Simulation summary

Within r2SCAN, Ni2Pt (Pm) is found to have a mean Bader charge (Ni) of 0.26 e and a mean Bader charge (Pt) of -0.51 e.
tetragonal Ba₂SH₂ (I4/mmm) was studied in PBEsol, where its volume equals 21.8 Å³/atom.
tetragonal ScSbTe (P4/nmm) was studied in r2SCAN+rVV10, where its computed band gap equals 0.00 eV.
tetragonal Ag₄Ge (I4/m) was studied in r2SCAN, where its volume equals 17.3 Å³/atom.
1T-cobalt ditelluride was studied in r2SCAN, where its plasma energy (a) equals 4.9 eV and its plasma energy (c) equals 3.2 eV.
Within r2SCAN+rVV10, EuPo (Fm-3m) is found to have a shear modulus of 23.0 GPa, a Young's modulus of 56.2 GPa, a Poisson ratio of 0.22, a density of 8.08 g/cm³, a hydrostatic bulk modulus of 33.7 GPa and a universal anisotropy index of 1.5.
Within r2SCAN, a rutile niobium dioxide(001) slab (terminated by half a plane of NbO₂ over NbO₂) is found to have a surface energy of 1.28 J/m2.
Within r2SCAN+rVV10 with HSE06 band edges, Mo0.25W0.75Te2 on MoSe2 (remark: this method failed a lab check: barrier for holes) is found to have a hole barrier from the lower sheet into the upper of -0.727 eV.
Within r2SCAN, SrCaMg (I4mm) is found to have an interband ε2 (3 eV) of 3.9 and an interband ε2 (5 eV) of 2.1.
Within HSE06, a (011)-oriented surface of orthorhombic rubidium peroxide (Rb₂O₂) (Immm) (terminated by Rb over O, from the bulk band edges) (remark: The ionisation energy lies outside the usual range, so it may be wrong) is found to have a surface ionization energy of 2.50 eV.
Dy4UC4 (C2/m) was studied in PET-OMat, on slabs that it relaxed and DFT didn't, where its mean surface energy of the equilibrium shape, from slabs that a learned potential alone relaxed equals 0.74 J/m², its share of the equilibrium shape on its main form of face, from slabs that a learned potential alone relaxed equals 37 %, its flatness of the equilibrium shape, from slabs that a learned potential alone relaxed equals 1.381, its elongation of the equilibrium shape, from slabs that a learned potential alone relaxed equals 1.29 and its sphericity of the equilibrium shape, from slabs that a learned potential alone relaxed equals 0.84.
rhombohedral IrCoCa₂ (R3m) was studied in r2SCAN+rVV10, where its sizes of spin moments (with spin-orbit coupling, Co) equals 1.56 μB and its sizes of spin moments (with spin-orbit coupling, Ir) equals 0.40 μB.
monoclinic PuH₂Cl₆ (C2/c) was studied in r2SCAN+rVV10, where its field gradient Vzz (H) equals 2.45 ×10²¹ V/m², its field gradient's asymmetry (H) equals 0.00, its quadrupole coupling size (H) equals 0.169 MHz and its highest NQR line (H) equals 0.127 MHz.
TaSe2 (P-6m2) was studied in r2SCAN+rVV10 (remark: metallic, and in good metals electrons carry most of the heat), where its bulk over shear modulus equals 1.65, its longitudinal sound speed equals 3.17 km/s, its transverse sound speed equals 1.83 km/s, its mean sound speed equals 2.03 km/s, its Debye temperature equals 215 K and its minimum lattice thermal conductivity equals 0.48 W/(m K). Experimentally, TaSe2 (1T, commensurate CDW (star-of-David), triclinic AC stacking, P-1) has a Debye temperature of 206 K (single crystal, calorimetric, specific heat).
trigonal Zr₂Hf₃S₉Se (P3m1) was studied in r2SCAN+D3(BJ), where its lattice constant a equals 3.658 Å and its lattice constant c equals 29.47 Å.
Within r2SCAN+rVV10 with HSE06 band edges, Pmc21 AlGaN2(100) [wurtzite (11-20)] on Pbca HfO2(010) is found to have a valence offset (film less substrate) of 1.24 eV and a conduction offset (film less substrate) of -0.378 eV.
monoclinic La₆GeAs₃Cl₂ (C2/m) was studied in r2SCAN+rVV10, where its unscreened plasma energy of free electrons equals 3.53 eV, its lowest plasmon equals 10.50 eV, its sunlight absorbed by an opaque piece equals 63 %, its daylight through a 10 nm film equals 59 %, its width of hyperbolic range equals 0.00 eV and its mean interband ε2 from 800 to 2500 nm equals 5.0.
hexagonal GaMo₄C₂P (P6̄m2) was studied in SCAN+rVV10, where its formation energy equals -0.14 eV/atom.
Within HSE06, monazite-type bismuth arsenate is found to have a formation energy of -1.30 eV/atom. Measurements on BiAsO4 (phase not stated) find a formation enthalpy of -795.21 kJ/mol (298.15 K).
Within r2SCAN+rVV10, triclinic C₁₅H₁₂N₆OPbS₂ (P1̄) is found to have an electron effective mass of 4.00 m_e.
Within rVV10, ZrS2 (R-3m) is found to have a volume of 23.6 Å³/atom.
Within r2SCAN+rVV10, monoclinic Tm₂PrK₃Te₆ (C2/m) is found to have an electron mass (along a) of 0.42 m_e, an electron mass (along b) of 0.42 m_e and an electron mass (normal to the ab plane) of 0.74 m_e.
Within r2SCAN, hexagonal CdLiKH₄ (P6₃) is found to have a nearest neighbours (Cd–H) of 1.81 Å, a nearest neighbours (Li–H) of 1.82 Å and a nearest neighbours (K–H) of 2.83 Å.
tetragonal CaSrBa₂Te₄ (I4/mmm) was studied in r2SCAN, where its density equals 4.742 g/cm³, its mean distance to the nearest neighbour equals 3.374 Å, its lattice constant a equals 6.841 Å, its lattice constant c equals 13.66 Å, its mean distance from Sr to its 6 nearest neighbours equals 3.455 Å and its mean distance from Ca to its 6 nearest neighbours equals 3.382 Å.